Simulation summary

Task: estimate the DFT (r2SCAN) result for diffusion of interstitial Sn in orthorhombic disilicon dinitride oxide (q = +2).
Answer: migration energy barrier along the [0 0 1] direction 0.96 eV

Q: What does r²SCAN+U give for Co3O2F4 in P21/c?
A: The enthalpy of formation is -1.8 eV per atom.

Q: What does r²SCAN+rVV10 give for MgZnTe2 (magnesium zinc telluride) in Cm?
A: The C11 is 71.9 GPa, the C12 is 27.9 GPa, the C13 is 34.1 GPa, the C22 is 68.7 GPa, the C23 is 33.4 GPa and the C33 is 67.4 GPa.

Q: What does DFT-PBEsol give for the Au-In-Sn compound Au2InSn in Pmmn?
A: The lowest optical-branch frequency at the BZ center (negative for an imaginary mode) is 31.93 cm^-1.

Q: What does DFT (r2SCAN) give for the Ca-La-Bi compound CaLa2Bi2 in P4/mbm?
A: The shear modulus of elasticity is 31 GPa and the Young's modulus (Y) is 77 GPa.

Q: What does hybrid DFT (HSE06) give for Ga3AlO6 (gallium aluminum oxide) in R-3?
A: The calculated minimum direct band gap is 5.42 eV.
As measured, Al0.5Ga1.5O3 (alloy, monoclinic beta, C2/m) has a band gap of 5.15 eV (film, XPS energy loss onset).

Q: What does DFT (r2SCAN) give for the Co-Pt-Pd compound CoPt12Pd3 in P4/mmm?
A: The electronic density of states near the Fermi level (within about 0.4 eV) is 1.256 states/eV per atom, the DOS spin polarization near E_F is -13.62 % and the maximum local spin moment is 2.290 μB.

Q: What does SevenNet-0 (machine-learned potential) give for the Zr-Pd-Ni-Al compound ZrPdNiAl in F-43m?
A: The lowest optical-branch frequency at the BZ center (negative for an imaginary mode) is 61.55 cm^-1.

Q: What does r²SCAN shifted to the HSE06 gap give for In10SnS14 in Pm?
A: The refractive index n_b at 589 nm is 3.04, the index of refraction at 47° to the a-axis for a wavelength of 589 nm is 3.13 and the RI at 589 nm (36° from the c axis) is 3.18.

Q: What does DFT (r2SCAN) give for the Ba-Eu-Cd compound BaEuCd4 in P6/mmm?
A: The barium 5p occupation number per atom is 6.0, the centroid of the occupied Ba 5p PDOS (E_F = 0) is -14.29 eV, the europium 5d occupation number per atom is 2.6, the centroid of the occupied Eu 5d PDOS (E_F = 0) is -1.88 eV, the europium 4f occupation number per atom is 6.9 and the centroid of the occupied Eu 4f PDOS (E_F = 0) is -0.44 eV.

Q: What does r²SCAN on a learned potential's paths give for Ti migration by the vacancy mechanism in Ti3GaC2 in P63/mmc (path: the easiest)?
A: The barrier height for migration is 3.50 eV.

Task: estimate the WC result for BaSrSc4O8 in P-31m (remark: doubtful).
Answer: harmonic mean of the directional hole effective masses 3.340 m_0

Q: What does DFT (r2SCAN) give for Ni3TiTe4 in P-43m?
A: The shear modulus of elasticity is 16.9 GPa, the Young's modulus (Y) is 44.7 GPa, the Poisson's ratio ν is 0.32, the density ρ is 6.52 g/cc, the bulk modulus of elasticity is 41.6 GPa and the universal elastic anisotropy (A_U) is 0.08.

Task: estimate the DFT (r2SCAN) result for FrNO2 in P3121.
Answer: Fr-site V_zz -7.35 ×10²¹ V/m², asymmetry parameter η of the Fr EFG tensor 0.19, N-site V_zz -11.8 ×10²¹ V/m², asymmetry parameter η of the N EFG tensor 0.33, N quadrupolar coupling constant C_Q (absolute value) 5.81 MHz and highest NQR transition frequency for N 4.83 MHz

Q: What does PBEsol + spin-orbit coupling give for the Ca-Ga-Sn compound CaGaSn in P63/mmc?
A: The ρ_a(300 K) is 39 uOhm cm and the electrical resistivity along the c axis at 300 K is 49 uOhm cm.

Q: What does r²SCAN+rVV10 with HSE06 band edges give for S-site F in Mg4Te3S in Pmn21?
A: The (0/+1) level relative to the valence band maximum is 2.23 eV, the (0/+1) level's depth below the conduction band minimum is 1.10 eV, the (-1/0) level relative to the valence band maximum is 2.45 eV and the (-1/0) level's depth below the conduction band minimum is 0.89 eV.

Task: estimate the r²SCAN shifted to the HSE06 gap result for Ba2Cu2AlF12 (barium copper aluminum fluoride) in P-1.
Answer: calculated E_onset − E_g 0.08 eV, photon energy at which the direct absorption coefficient reaches 10 μm⁻¹ 0.91 eV and direct optical absorption coefficient α at λ = 589 nm 0.10 per μm

Q: What does DFT (r2SCAN) give for the Ca-Au-Sn compound Ca2Au5Sn in I4mm?
A: The intraband plasma frequency is 5.15 eV, the r.m.s. Fermi speed is 7.49 ×10⁵ m/s, the ρ·λ is 15.1 ×10⁻¹⁶ Ω m², the minimum plasma frequency is 4.08 eV, the highest plasma frequency ω_p in any direction is 5.61 eV and the ρ_0λ along the best axis is 13.1 ×10⁻¹⁶ Ω m².

Q: What does r²SCAN with HSE06 band edges give for S on O's site in beta-Mg2P2O7 in C2/m (site 8j at 0.23 0.15 0.22) (remark: further charges may be stable)?
A: The number of unpaired electrons per defect of charge +2 is 0.00, the number of unpaired electrons per defect of charge +1 is 1 and the number of unpaired electrons per defect of charge 0 is 0.00.

Q: What does r²SCAN+rVV10 give for C13H10N2O3 in P-1?
A: The energy spacing of the two uppermost valence bands is 0.00 eV.

Q: What does r²SCAN with HSE06 band edges give for interstitial H in Rb2NaAl6F21 in C2 (in the growth that favours it most) (remark: By its imaginary polar vibration the perfect crystal would distort at 0 K, and these numbers are for the undistorted form)?
A: The formation energy in the +1 charge state with the Fermi level at the valence band maximum is -3.50 eV, the formation energy in the 0 charge state with the Fermi level at the valence band maximum is 3.35 eV and the formation energy in the -1 charge state with the Fermi level at the valence band maximum is 10.26 eV.

Q: What does hybrid DFT (HSE06) give for LuTaS4 in C2/c (+1.5% uniaxial strain along [001])?
A: The unit-cell parameter a is 7.789 Å, the unit-cell parameter b is 13.33 Å, the length of lattice vector c is 6.152 Å, the density ρ is 6.334 g/cc, the mean nearest-neighbor separation is 2.427 Å and the smallest first-neighbour distance of lutetium is 2.683 Å.

Q: What does DFT (r2SCAN) give for Y3Mg3PtCuAg in P-6?
A: The Y 4d projected DOS at the Fermi level (states/eV per Y atom) is 1.30, the Pt 5d projected DOS at the Fermi level (states/eV per Pt atom) is 0.14, the Cu 3d projected DOS at the Fermi level (states/eV per Cu atom) is 0.088 and the Ag 4d projected DOS at the Fermi level (states/eV per Ag atom) is 0.047.

Task: estimate the DFT (r2SCAN) result for Mg3Zn2Te5 in I-4m2 (+0.75% uniaxial strain along [001]).
Answer: lowest optical-branch frequency at the BZ center (negative for an imaginary mode) 35.16 cm^-1, mean electronic dielectric constant ε_∞ 5.973, n_∞ (orientational average) 2.444 and n_e − n_o -0.031

Task: estimate the DFT (r2SCAN) result for the Rh-Ir-Pt compound RhIrPt2 in I-4m2.
Answer: mean atomic volume 15 Å^3/atom

Q: What does r²SCAN+rVV10 give for amorphous Sn-Si-O (cation ratio Sn:Si = 74:26) (remark: a learned potential made the glass)?
A: The mean Born effective charge of oxygen is -1.93 e, the mean Born effective charge of silicon is 3.44 e and the mean Born effective charge of tin is 3.99 e.

Q: What does hybrid DFT (HSE06) give for Cu2CdSiSeS3 in Cm?
A: The calculated minimum direct band gap is 2.09 eV and the calculated E_g^SOC is 2.09 eV.

Q: What does WC give for MgHgTeSe in Pm?
A: The enthalpy of formation is -0.6 eV per atom.

Q: What does DFT (LDA) give for CaTlSbBr6 in P312?
A: The harmonic mean of the directional hole effective masses is 1.165 m_0.

Task: estimate the DFT (r2SCAN) result for the Ca-Ga-Al compound CaGa4Al2 in Cmcm.
Answer: lightness in the CIE L*a*b* color space 85, a* (CIELAB colour) -3, yellowness (b*) 3 and chroma (C*_ab) 4

Q: What does HSE06 + spin-orbit coupling give for the Hg0.25Cd0.75Se/Hg0.6875Cd0.3125Se interface on a (001) GaSb substrate?
A: The conduction band offset E_c(Hg0.6875Cd0.3125Se) − E_c(Hg0.25Cd0.75Se) is -0.500 eV, the valence band offset E_v(Hg0.25Cd0.75Se) − E_v(Hg0.6875Cd0.3125Se) is -0.233 eV, the calculated bandgap of Hg0.25Cd0.75Se is 0.918 eV and the calculated bandgap of Hg0.6875Cd0.3125Se is 0.185 eV.

Task: estimate the r²SCAN+rVV10 result for CaVSb3 (calcium vanadium antimonide) in Pbcm.
Answer: mean Ca Bader volume 14.6 Å^3, mean V Bader volume 12.7 Å^3 and mean Sb Bader volume 32.8 Å^3